r2SCAN+U gives AcMnAsO6 (space group P312) a number of 3d electrons per manganese atom in filled states of 4.8, a centre of gravity of the occupied Mn 3d states with respect to the top of the valence band of -3.36 eV, a number of 6d electrons per actinium atom in filled states of 0.9, a centre of gravity of the occupied Ac 6d states with respect to the top of the valence band of -2.78 eV, a number of 5f electrons per actinium atom in filled states of 0.4 and a centre of gravity of the occupied Ac 5f states with respect to the top of the valence band of -2.10 eV. r2SCAN+U+rVV10 gives MgV6O5F19 (space group P1) an elastic modulus c45 of 0.1 GPa, an elastic modulus c46 of -0.7 GPa and an elastic modulus c56 of 0.6 GPa. r2SCAN+U predicts that the V(PO4)F(011) surface (space group P-1) (outermost layer O, subsurface F and PO, from the bulk band edges) has a conduction band minimum below the vacuum level of 6.34 eV. r2SCAN+rVV10 gives CsGdBeTe3 (space group Cmcm) a Néel temperature TN of 5.3 K, a TMF of 13 K, a Weiss constant θ of -12 K, a magnon bandwidth of 1.0 meV and a largest spin-wave velocity of 0.73 km/s. r2SCAN+SOC predicts that electrons in Ca6ZrS8 (space group Fm-3m) has a Seebeck coefficient at 300 K and a carrier concentration of 1e+18 cm⁻³ of -564 μV/K, a Seebeck coefficient at 300 K and a carrier concentration of 1e+19 cm⁻³ of -368 μV/K, a Seebeck coefficient at 300 K and a carrier concentration of 1e+20 cm⁻³ of -186 μV/K and a Seebeck coefficient at 300 K and a carrier concentration of 1e+21 cm⁻³ of -60 μV/K. r2SCAN+U predicts that Ba3Mo2O2(PO4)4 (space group P-1) has an elastic modulus c24 of 1.8 GPa, an elastic modulus c25 of 2.5 GPa, an elastic modulus c26 of -1.2 GPa, an elastic modulus c34 of 12.6 GPa, an elastic modulus c35 of 13.1 GPa and an elastic modulus c36 of 1.7 GPa. r2SCAN+rVV10 predicts that K3Pu2HfSe6 (space group C2/m) has a computed energy band gap of 0.00 eV. As measured, B2O3 (P3121) has a volume of 9.05 Å³/atom (diffraction). DFT-r2SCAN predicts that B2O3 (space group R-3c) has a V/N of 10.2 Å^3/atom. r2SCAN+SOC gives electrons in La2CuS4 (space group P21/c) a Seebeck coefficient at 900 K and a carrier concentration of 1e+18 cm⁻³ of -764 μV/K, a Seebeck coefficient at 900 K and a carrier concentration of 1e+19 cm⁻³ of -566 μV/K, a Seebeck coefficient at 900 K and a carrier concentration of 1e+20 cm⁻³ of -367 μV/K and a Seebeck coefficient at 900 K and a carrier concentration of 1e+21 cm⁻³ of -166 μV/K. DFT-r2SCAN predicts that Y3MgCu4 (space group R-3m) has an imaginary part of the interband dielectric function at 3 eV of 7.3 and an imaginary part of the interband dielectric function at 5 eV of 7.1. PET-OMAD-S (machine-learned potential) gives SnGeS2Se2 (space group C2) (remark: doubtful: it relaxed to a cell whose proportions differ from the given one's by over 8%) a V/N of 23.7 Å^3/atom. DFT-r2SCAN gives rutile NbO2 (space group P42/mnm) a Young's modulus of elasticity of 268 GPa. DFT-r2SCAN gives BaSrGa2 (space group Amm2) a plasma energy of 2.40 eV, an rms band velocity at the Fermi level of 2.79 ×10⁵ m/s, an interconnect figure of merit ρλ of 25.4 ×10⁻¹⁶ Ω m², a min. plasma freq. of 1.65 eV, an ωp,max of 2.94 eV and a best-axis ρλ of 17.2 ×10⁻¹⁶ Ω m². r2SCAN+U predicts that KCeF4 (space group Pnma) has an energy separation to the next valence band of the same spin of 0.00 eV. DFT-r2SCAN predicts that B2PSb (space group R3m) has a lowest optical phonon frequency at Γ (imaginary shown as negative) of 86.87 cm^-1. DFT-r2SCAN predicts that the Sc2Tc3Ru(11-20) surface (space group P63/mmc) has a workfunction of 4.06 eV. DFT-r2SCAN gives EuZnSi (space group P63/mmc) an average Bader charge of Eu of 1.35 e, an average Bader charge of Zn of -0.27 e and an average Bader charge of Si of -1.08 e. DFT-r2SCAN gives TaRuRh2 (space group P4/mmm) a V/N of 14.4 Å^3/atom. DFT-HSE06 predicts that the Bi 4f7/2 core level of Bi2O2Se (space group I4/mmm) has an EB measured from E_VBM of 156.41 eV. r2SCAN+rVV10 predicts that Na2TeBr6 (space group R-3) (at 300 K) has a single-grain lattice thermal conductivity κl (a axis, 100 nm grain) of 0.77 W/m-K, a lattice thermal conductivity along the b axis within a single 100 nm grain of 0.77 W/m-K and a lattice contribution to the thermal conductivity along c within one grain of size 100 nm of 0.29 W/m-K. r2SCAN+rVV10 predicts that BiScS2 (space group P1) has an elastic modulus c44 of 11.8 GPa, an elastic modulus c55 of 7.1 GPa, an elastic modulus c66 of 29.0 GPa, an elastic modulus c14 of 0.7 GPa, an elastic modulus c15 of 0.7 GPa and an elastic modulus c16 of -1.2 GPa. DFT-HSE06 predicts that Ni3Pt (space group P63/mmc) (on the lattice of Ni3Fe) has a DOS near EF (about ±0.2 eV) of 0.322 states/eV per atom, a spin polarisation near the Fermi level of -34.26 % and a highest spin magnetic moment among all atomic sites of 0.979 μ_B. DFT-r2SCAN gives the Ag5(PO4)Se(001) surface (space group P4/nmm) (outermost layer Se, subsurface 4 Ag, from the bulk band edges) a conduction band minimum below the vacuum level of 4.81 eV. DFT-r2SCAN predicts that the neutral cobalt vacancy in FeCo3 (space group P4/mmm) (2g position, fractional coordinates 0, 0, 0.38, Co-rich chemical potential) has a formation energy without structural relaxation of 1.72 eV and a ΔM_net of -2.3 μ_B.